Computed values

When NaTaN2 in R-3m is calculated with r²SCAN+rVV10, the mean atomic volume is 11.8 Å³ per atom.

When AuLi$_{3}$ in Fm$\bar{3}$m, #225 (uniaxial strain ε = -3% along [001]) is calculated with DFT (r2SCAN), the mean atomic volume is 15.3 Å³ per atom. In experiments on unstrained AuLi3 (Fm-3m), the volume is 15.64 Å³/atom (diffraction).

When Cu$_{2}$Lu$_{2}$Se$_{3}$S in P2$_{1}$, #4 is calculated with r²SCAN+D4, the mean atomic volume is 19.4 Å³ per atom.

We ran DFT (PBEsol) on ordered Mg$_{0.5}$Zn$_{0.5}$Te in P$\bar{4}$m2, #115 and found that its mean atomic volume is 30.5 Å³ per atom.

When Na$_{6}$H$_{2}$TeS in Fm$\bar{3}$m, #225 is calculated with DFT (r2SCAN), the mean atomic volume is 19.1 Å³ per atom.

When K$_{2}$CsP in Fm$\bar{3}$m, #225 is calculated with MS2, the mean atomic volume is 33.4 Å³ per atom.

When CaF2-type CoSi$_{2}$ is calculated with DFT (PBEsol), the mean atomic volume is 12.5 Å³ per atom. In experiments on CoSi2 (Fm-3m), the volume is 12.87 Å³/atom (diffraction).

When FeSr$_{2}$O$_{3}$ in Immm, #71 is calculated with DFT (r2SCAN), the mean atomic volume is 14.9 Å³ per atom.

We ran DFT (r2SCAN) on CrK$_{3}$Te$_{3}$ in P6$_{3}$/mcm, #193 and found that its mean atomic volume is 39.1 Å³ per atom.

When La3Rh4Ge16 in I4/mmm is calculated with DFT (r2SCAN), the mean atomic volume is 19.9 Å³ per atom.

When GdKGeS$_{4}$ in P2$_{1}$, #4 is calculated with DFT (r2SCAN), the mean atomic volume is 25.9 Å³ per atom.

We ran DFT (PBEsol) on LuBS$_{3}$ in R$\bar{3}$c, #167 and found that its mean atomic volume is 20.4 Å³ per atom.

When Sn$_{3}$CuSr in I4mm, #107 is calculated with DFT (r2SCAN), the mean atomic volume is 25.9 Å³ per atom.

When In$_{2}$LiGe in Fm$\bar{3}$m, #225 is calculated with DFT (PBEsol), the mean atomic volume is 21.4 Å³ per atom.

We ran r²SCAN+D3(BJ) on α′-InAg$_{3}$ (pressure: 2.5 GPa) and found that its mean atomic volume is 17.5 Å³ per atom. In the lab, InAg3 (Pm-3m) at ambient pressure shows a volume of 17.79 Å³/atom (diffraction).

When LiBaSn2 in Cmcm is calculated with DFT (r2SCAN), the mean atomic volume is 29.4 Å³ per atom.

We ran DFT (r2SCAN) on ordered Sn$_{0.5}$Ge$_{0.5}$ in P$\bar{3}$m1, #164 and found that its mean atomic volume is 29.0 Å³ per atom.

We ran GFN1-xTB (tight binding) on B3 AlAs and found that its mean atomic volume is 21.7 Å³ per atom. Measurements on it find a volume of 22.67 Å³/atom (diffraction).

When Ni$_{4}$MgLaB$_{4}$ in C2, #5 is calculated with DFT (r2SCAN), the mean atomic volume is 12.1 Å³ per atom.

We ran DFT (PBE) on Zr$_{2}$HfCN$_{2}$ in P3m1, #156 (pressure: 8 GPa) and found that its mean atomic volume is 11.9 Å³ per atom.

When SnSi$_{4}$Ge$_{4}$C in Cm, #8 is calculated with optB88-vdW, the mean atomic volume is 20.5 Å³ per atom.

We ran DFT (PBEsol) on B1 SrS (pressure: 4 GPa) and found that its mean atomic volume is 25.0 Å³ per atom. In the lab, SrS (Fm-3m) at ambient pressure shows a volume of 27.14 Å³/atom (diffraction).

When PdNa$_{2}$H$_{2}$ in I4/mmm, #139 is calculated with r²SCANh, the mean atomic volume is 14.1 Å³ per atom.

When hexagonal LiO is calculated with DFT (LDA), the mean atomic volume is 7.8 Å³ per atom. In experiments on it, the volume is 8.37 Å³/atom (diffraction).

We ran r²SCAN+U on Mn$_{7}$Y$_{2}$O$_{10}$ in Pm, #6 and found that its mean atomic volume is 13.7 Å³ per atom.

When reidite (ZrSiO$_{4}$) in I4$_{1}$/a, #88 is calculated with PBE0, the mean atomic volume is 9.8 Å³ per atom. As measured, ZrSiO4 (I41/a) has a volume of 10.09 Å³/atom (diffraction).

We ran DFT (PBEsol) on ordered K$_{0.75}$Na$_{0.25}$I in Pm$\bar{3}$m, #221 and found that its mean atomic volume is 40.5 Å³ per atom.

When Th$_{2}$CN in R$\bar{3}$m, #166 is calculated with DFT (r2SCAN), the mean atomic volume is 18.4 Å³ per atom.

We ran DFT (r2SCAN) on K2Na4Ir2O7 in C2/m and found that its mean atomic volume is 16.2 Å³ per atom.

When rock-salt MgS in Fm$\bar{3}$m, #225 is calculated with PET-MAD-S 1.6 (machine-learned potential), the mean atomic volume is 17.6 Å³ per atom. In experiments on it, the volume is 17.61 Å³/atom (diffraction).

When NbRaO$_{3}$F in Cmc2$_{1}$, #36 is calculated with DFT (r2SCAN), the mean atomic volume is 16.4 Å³ per atom.

We ran DFT (r2SCAN) on Na2Ti5O11 in C2/m and found that its mean atomic volume is 11.9 Å³ per atom.